{"compound": "La2RuRh3", "space_group": "P63/mmc", "method": "r²SCAN", "compression modulus [GPa]": 145}
{"compound": "KTiBr3", "space_group": "P1, no. 1", "method": "r2SCAN+U+rVV10", "elastic constant C24 [GPa]": 0.1, "elastic constant C25 [GPa]": 0.2, "elastic constant C26 [GPa]": -0.2, "elastic constant C34 [GPa]": -0.1, "elastic constant C35 [GPa]": 0.2, "elastic constant C36 [GPa]": -0.2}
{"compound": "InGeP(010) slab", "space_group": "Pmn2_1, no. 31", "method": "r2SCAN+rVV10", "surface energy [J m-2]": 0.86}
{"compound": "NiAgGaAl", "space_group": "F-43m, no. 216", "method": "optB88-vdW", "electronic density of states near the Fermi level (within about 0.2 eV) [states/eV per atom]": 0.269, "mean magnitude of the group velocity on the Fermi surface [10⁵ m/s]": 9.742}
{"compound": "rutile nickel fluoride", "method": "rVV10", "compression modulus [GPa]": 118, "measured": "bulk modulus 119.7 GPa (single crystal, Voigt-Reuss-Hill average of measured single-crystal constants)"}
{"compound": "Sc2Pt2Al", "space_group": "Immm, no. 71", "method": "r²SCAN", "formation energy per atom [eV per atom]": -1.20}
{"compound": "HgZn2Te3(010) slab", "space_group": "Cc, no. 9", "system": "HgZnTe2-terminated, with Te beneath", "method": "r2SCAN+rVV10", "mean in-plane tensile surface stress [N/m]": 0.2}
{"compound": "SrCaMgP2", "space_group": "Cmc2_1, no. 36", "method": "r2SCAN and r2SCAN+rVV10", "ε_s": 14.6}
{"compound": "Ta3Ge", "space_group": "I-4, no. 82", "system": "at 300 K", "method": "r²SCAN", "phonon frequency at which cumulative κ_lat reaches 50% of the total [1/cm]": 43, "phonon frequency at which cumulative κ_lat reaches 90% of the total [1/cm]": 95}
{"compound": "V10Ge7", "space_group": "P-31m, no. 162", "method": "r²SCAN", "(ρλ)_max (worst transport axis) [×10⁻¹⁶ Ω m²]": 26.7, "degree of transport spin polarisation [%]": -8}
{"compound": "Ba2LaAgF8", "space_group": "I4/mmm", "method": "GGA-PBEsol", "elastic constant C33 [GPa]": 109.7, "elastic constant C44 [GPa]": 18.29, "Poisson's ratio (Voigt–Reuss–Hill average)": 0.364, "longitudinal sound velocity v_l (polycrystalline) [km s⁻¹]": 4.098, "S-wave velocity of the polycrystalline material [km s⁻¹]": 1.897, "θ_D from elastic constants [K]": 244.7}
{"compound": "PuFeZn2H8", "space_group": "P-3m1, no. 164", "method": "r²SCAN", "energy above the hull (EAH) [meV atom⁻¹]": 73, "cohesive energy per atom [eV per atom]": 2.59, "density [g/cm³]": 7.42, "E_form (SOC) [eV per atom]": -0.118}
{"compound": "Eu3Ni13B2", "space_group": "P6/mmm, no. 191", "method": "r²SCAN", "average partial charge on europium by Bader partitioning [e]": 1.32, "average partial charge on nickel by Bader partitioning [e]": -0.26, "average partial charge on boron by Bader partitioning [e]": -0.31}
{"compound": "Ra2CaC6O6N6", "space_group": "R-3, no. 148", "method": "r²SCAN", "calculated direct band gap [eV]": 5.16, "calculated SOC-corrected band gap [eV]": 5.11}
{"compound": "LiBaP", "space_group": "P6_3/mmc, no. 194", "method": "PBEsol, with the gap widened to HSE06's", "optical dielectric constant ε_∞ with the gap opened to match HSE06": 7.4, "total (electronic + ionic) dielectric constant with the gap shifted to that of HSE06": 32.6}
{"compound": "NaRuO3", "space_group": "R-3m, no. 166", "method": "GGA-PBEsol", "atomic volume [Å^3/atom]": 12.7}